DFT results

[r2SCAN meta-GGA] orthorhombic Nb5Ru (#65): V/N = 17.1 Å3/atom
[r2SCAN+U] triclinic HgI6Tl2U (#1): ΔHf = -0.83 eV atom⁻¹
[r2SCAN meta-GGA] tetragonal AuPt5Si (#123): ε2^inter(3 eV) = 10, ε2^inter(5 eV) = 6.4
[PBEsol+D3] Bi2O2Te (I4/mmm), -1.6% biaxial strain in the (110) plane: electronic DOS in a window of about ±0.2 eV centered on the Fermi energy = 0.059 states/eV per atom
[HSE06 hybrid DFT] cubic CoCuRhTa (#216): bulk modulus K = 241 GPa
[r2SCAN meta-GGA] orthorhombic CaIn2Pt (#63): magnetization M = 0.00 μB/atom
[r2SCAN meta-GGA] tetragonal Cu2InSe4Zn (#121): DOS at the Fermi level = 0.53 per eV per atom
[PBEsol+U] rhombohedral nickel trifluoride (#148): high-frequency dielectric constant ε∞ = 4.71, ionic dielectric constant ε_ion = 2.04, refr. index = 2.17, birefringence = 0.093, reflectance in the transparent region below the gap = 0.136, electronic polarizability αe = 5.75 Å³ per formula unit
[r2SCAN meta-GGA] trigonal KO6RuTe (#149): effective mass of electrons = 2.80 m_e
[r2SCAN meta-GGA] tetragonal Ca2CoGa4Ge2 (#139): avg. Bader charge (Ca) = 1.33 e, avg. Bader charge (Co) = -0.62 e, avg. Bader charge (Ga) = 0.15 e, avg. Bader charge (Ge) = -1.32 e
[r2SCAN meta-GGA] monoclinic Au2IrLa4Rh (#10): modulus of elasticity in shear = 24.4 GPa, E = 64.8 GPa, Poisson's coefficient ν = 0.33, density = 9.28 g/cm3, bulk modulus = 63.9 GPa, elastic anisotropy index Aᵁ = 0.87
[r2SCAN shifted to the HSE06 gap] 3c-Fe7Se8: refractive index in the long-wavelength limit = 4.14, high-frequency dielectric constant ε∞ = 17.1, refractive index at 589 nm = 4.09, static electronic birefringence = 0.253, birefringence at a wavelength of 589 nm = 0.183, photon energy at which the direct absorption coefficient reaches 1 μm⁻¹ = 1.23 eV
[HISS] monoclinic GeMg2O8Sn2 (#12), (100)-oriented surface, film thickness 10.0 Å: calculated direct gap Eg,dir = 5.480 eV
[r2SCAN meta-GGA] orthorhombic AlMn2Pt3 (#65): largest magnetic moment from the spin density integrated over an atomic sphere = 4.09 Bohr magnetons
[HSE06 hybrid DFT] C18H18GeSn (P-1): calculated direct gap Eg^dir = 4.99 eV, calculated band gap with SOC = 4.94 eV, calculated lowest direct energy gap with spin–orbit effects = 4.99 eV
[RPA@r2SCAN] tetragonal NbNiSi (#129): ΔE relative to Pnma = 50.41 meV atom⁻¹
[r2SCAN with HSE06 band edges] orthorhombic O20Sn7Ti3 (#65) (remark: only lower bounds): Fermi-level limit for hole doping measured upward from the top of the valence band = 0.95 eV, n-type Fermi-level limit below the conduction band edge = -0.34 eV
[Boltzmann equation in r2SCAN] thortveitite (Sc2Si2O7) (C2/m), temperature: 300: BTE-calculated mean phonon thermal conductivity κph at 300 K using the r²SCAN functional = 10.55 W/(m·K), r2SCAN BTE phonon thermal conductivity κph in the direction of poorest heat conduction at 300 K = 9.48 W/(m·K), lattice thermal conductivity anisotropy ratio κ_max/κ_min at 300 K (BTE, r2SCAN) = 1.25, mean relative phonon linewidth at 300 K (BTE, r2SCAN) = 1.85 %, fraction of the phonon thermal conductivity carried by interband tunneling at 300 K (r2SCAN BTE) = 3.91 % [measured: thermal conductivity 9.3 W/(m K) (polycrystal, 295 K, steady-state thermoreflectance)]
[r2SCAN+rVV10] film of Pm-3m LaPb3(100) on Fm-3m AgCl(100) (remark: this method failed a lab check: work of separation): work of separation W_sep = 1.22 J/m2
[PBE0] monoclinic zirconium dioxide (#14), Ta_Zr-Va_Zr pair (remark: the host may rearrange around Ta_Zr–v_Zr(0); the host may rearrange around v_Zr(-1); v_Zr can rearrange into a lower defect): Eb for Ta_Zr^1+ + Va_Zr^1- → (Ta_Zr-Va_Zr)^0 (positive = bound) = 0.46 eV
[r2SCAN meta-GGA] rhombohedral BaCa2La (#160): DOS at the Fermi level = 0.45 per eV per atom
[r2SCAN+rVV10] Ag2SnTe2 (C2/c): electron effective mass perpendicular to the bc plane = 0.12 m_e, electron effective mass along b = 0.34 m_e, me*[001] = 0.45 m_e
[r2SCAN meta-GGA] orthorhombic AlGa2O4 (#74): ΔHf = -2.19 eV atom⁻¹
[r2SCAN+U shifted to the HSE06 gap] ZnVO(SeO3)2 (P21/c): refractive index in the long-wavelength limit = 1.88, high-frequency dielectric constant ε∞ = 3.54, refractive index at 589 nm = 1.92, static electronic birefringence = 0.077, birefringence at a wavelength of 589 nm = 0.083, Abbe's number = 34